Laboratory data

compound, source, conventional cell volume [Å³]
"C6H4N3I (P21/c, 56 atoms per cell, 120 K, diffraction)", experimental, 679.5